{"formula": "Rb3RaH5", "sg": "P-3m1, trigonal", "xc": "r²SCAN", "density [g/cm³]": 3.55, "E_hull (compound itself excluded from the hull) [meV atom⁻¹]": 17, "E_coh [eV/atom]": 2.04}
{"formula": "RbYS2", "sg": "R-3m", "measured": "volume = 26.95 Å³/atom (302 K, diffraction)", "xc": "LDA", "cell volume per atom [Å³/atom]": 25.5}
{"formula": "SrBi2O4", "sg": "C2/m, monoclinic", "case": "isolated sheet, 2 layers", "xc": "PET-OMAD-S+D3(BJ) (machine-learned potential)", "cleavage energy E_cl [J/m2]": 0.70}
{"formula": "Na2Ag(CN)3", "sg": "Cm, monoclinic", "xc": "r²SCAN", "density [g/cm³]": 2.54, "E_hull (compound itself excluded from the hull) [meV atom⁻¹]": 221, "E_coh [eV/atom]": 4.79}
{"formula": "Rb2Pt3Nb2O12", "sg": "C2/m, monoclinic", "xc": "HSE06", "calculated E_gap [eV]": 3.45}
{"formula": "Mg2Ir", "sg": "Pnma", "xc": "r²SCAN", "net spin moment [μ_B/atom]": 0.00}
{"formula": "NaBa2TcH6", "sg": "Fm-3m, cubic", "xc": "r²SCAN", "heat of formation [eV/atom]": -0.51}
{"formula": "Zn2BeO3", "sg": "Cmc21, orthorhombic", "xc": "HSE06", "heat of formation [eV/atom]": -1.96}
{"formula": "MnF2 (manganese(II) fluoride)", "sg": "P-3m1, trigonal", "case": "start: HSE06", "xc": "DFT (HSE06)", "E_g (HSE06 starting point for G₀W₀) [eV]": 4.21}
{"formula": "SrTiO3 (strontium titanate)", "sg": "Ima2, orthorhombic", "measured": "SrTiO3 (isometric, Pm-3m): density = 5.13 g/cm³ (single crystal)", "xc": "r²SCAN", "density [g/cm³]": 5.10, "E_hull (compound itself excluded from the hull) [meV atom⁻¹]": -47, "E_coh [eV/atom]": 6.45}
{"formula": "WMoTe4", "sg": "P-3m1, trigonal", "xc": "r2SCAN+D4", "cell volume per atom [Å³/atom]": 25.9}
{"formula": "EuV2As2", "sg": "I4/mmm", "xc": "GGA-PBE", "highest magnetic moment on any atom [Bohr magnetons]": 6.73, "magnetisation μ_0M [T]": 0.83, "Fermi-level spin polarization magnitude [%]": 31, "E(lowest non-FM order) − E(FM) [meV per magnetic atom]": 7}
{"formula": "γ-SnF2", "sg": "P41212", "xc": "HSE06", "calculated E_gap [eV]": 4.17}
{"formula": "YMgCd2", "sg": "Fm-3m, cubic", "xc": "r²SCAN", "resistivity ρ at 300 K [uOhm cm]": 11.0}
{"formula": "YAgS2", "sg": "I41md, tetragonal", "xc": "r²SCAN", "ion-clamped dielectric constant": 6.84, "frequency of the lowest-lying optical mode [1/cm]": 5, "max. Gamma-point phonon frequency (incl. LO/TO splitting) [1/cm]": 345, "Ag vibrational wavenumber (in phase with its own images) [1/cm]": 48}
{"formula": "Ba2NiPtO6", "sg": "P-3m1, trigonal", "xc": "r2SCAN+U", "cell volume per atom [Å³/atom]": 14.3}
{"formula": "KSCN (potassium thiocyanate)", "sg": "Cm, monoclinic", "xc": "r²SCAN", "calculated E_g^dir [eV]": 5.07}
{"formula": "LuVN2", "sg": "P63/mmc, hexagonal", "xc": "r²SCAN", "net spin moment [μ_B/atom]": 0.00}
{"formula": "YSbO4", "sg": "P2/c, monoclinic", "xc": "a calculation of effective masses (r2SCAN on HSE06's structure, without spin-orbit coupling)", "avg. m_h* [m_0]": 3.38, "m*_DOS,e [m_0]": 0.49, "minimum directional electron effective mass [m_0]": 0.45, "effective electron mass m_n* in the direction of largest mass [m_0]": 0.60, "energy of the next band above the CBM at the same k-point, relative to the CBM [eV]": 2.10, "m*_DOS,h [m_0]": 6.60}
{"formula": "BaMn2Bi2", "sg": "P-3m1, trigonal", "xc": "HSE06", "calculated E_gap [eV]": 0.81}
{"formula": "fluorite-type strontium chloride", "sg": "Fm-3m, cubic", "case": "-4.5% uniaxial strain along [111], other dimensions held", "xc": "GGA-PBEsol", "strain energy per atom [meV atom⁻¹]": 10.50, "tension-positive uniaxial stress [GPa]": -2.670}
{"formula": "zircon lutetium orthovanadate", "measured": "bulk modulus = 147 GPa (powder, high-pressure X-ray diffraction in methanol-ethanol)", "xc": "GGA-PBEsol", "compression modulus [GPa]": 147}
{"formula": "Sc3AlN4", "sg": "I4/mmm, tetragonal", "xc": "LDA", "remark": "doubtful: the gap is so narrow that the bands may be inverted", "hole effective mass (harmonic mean over directions) [m_0]": 0.300}
{"formula": "ThIn3", "sg": "Pm-3m", "xc": "PBEsol with the coupling to phonons", "Sommerfeld constant γ [mJ/(mol K²)]": 6.41}